At the HSE12 level, XeC2O4F2 (C2/m) (biaxially strained by -4.5% in the (100) plane) shows a calculated direct band gap of 5.330 eV. At the HSE12 level, MgCdS2 (magnesium cadmium sulfide) (R3m) (external pressure of 6 GPa) shows a calculated direct band gap of 3.555 eV. At the DFT (LDA) level, CF2OS (P2_1/c) shows a calculated direct band gap of 3.363 eV. In the lab, MgGeO3 (Pbca) shows an optical gap of 5.68 eV (polycrystal, 295 K, diffuse reflectance). At the DD-r2SCANH level, post-perovskite MgGeO3 shows a calculated direct band gap of 6.302 eV. According to DD-RSH-CAM, CdHgS2 (cadmium mercury sulfide) (Cm) (fixed MgHgS2 cell) has a calculated direct band gap of 1.609 eV. According to B3LYP+SOC, Ca2LaNbO6 (calcium lanthanum niobium oxide) (R-3) has a calculated direct band gap of 5.470 eV. According to M11, half-Heusler SnPtTi has a calculated direct band gap of 6.879 eV. At the LMBJ level, Zn4O3S (I-42m) (at 8 GPa) shows a calculated direct band gap of 2.780 eV. According to r2SCAN0, YScO3 (yttrium scandium oxide) (Imma) (external pressure of 10 GPa) has a calculated direct band gap of 6.601 eV. According to DFT-HSE06, the (1 0 0) surface of Rb2HOCl (P2_1/m) (slab thickness = 12.5 Å) has a calculated direct band gap of 4.607 eV. According to HSE06+D3(BJ), C14H8Se2 (P2_1/c) has a calculated direct band gap of 3.141 eV, a G_VRH of 4.78 GPa, an E_Hill of 12.46 GPa and a ν (Hill average) of 0.303. At the DD-r2SCANH level, BaMg5P4 (barium magnesium phosphide) (P-3m1) shows a calculated direct band gap of 2.514 eV. According to DFT-PBEsol, InGaAl4P6 (indium gallium aluminum phosphide) (P3m1) has a calculated direct band gap of 1.200 eV. According to HSE06@PBE, BAlN2 (Pca2_1) (biaxially strained by -1.5% in the (001) plane) has a calculated direct band gap of 6.353 eV. According to DFT-HSE06, CsZnGaF6 (cesium zinc gallium fluoride) (P312) has a calculated direct band gap of 7.463 eV and a directional harmonic mean hole mass ⟨1/m_h*⟩⁻¹ of 4.216 m_0. According to DFT-HSE06, Sr2SiO4 (I4/mmm) has a calculated direct band gap of 6.242 eV. According to DSH, GeBiO2I (I4mm) has a calculated direct band gap of 3.546 eV and a 50th-percentile optical transition energy of 6.306 eV. According to DFT-HSE06, SnCdSSe (P-6m2) has a calculated direct band gap of 0.519 eV. According to DFT-r2SCAN, AuAlTiSe4 (gold aluminum titanium selenide) (I-4) (fixed AgAlTiSe4 cell) has a calculated direct band gap of 1.280 eV. According to r2SCAN+D3(BJ), ZrS2O6 (P-3m1) has a calculated direct band gap of 4.266 eV. According to vdW-DF2, SrHfNiAs2 (strontium hafnium nickel arsenide) (I-4m2) (remark: doubtful: the gap is so narrow that the bands may be crossed or inverted) has a calculated direct band gap of 0.021 eV. According to DFT-HSE06, Sn3O4 (P21/c) (+1.5% uniaxial strain along [001]) has a calculated direct band gap of 2.811 eV. At the DSH level, PbBrI (P21/m) (-1% biaxial strain in the (100) plane) shows a calculated direct band gap of 3.844 eV. According to HSE12s, Ge7Si9 (P3m1) has a calculated direct band gap of 1.183 eV.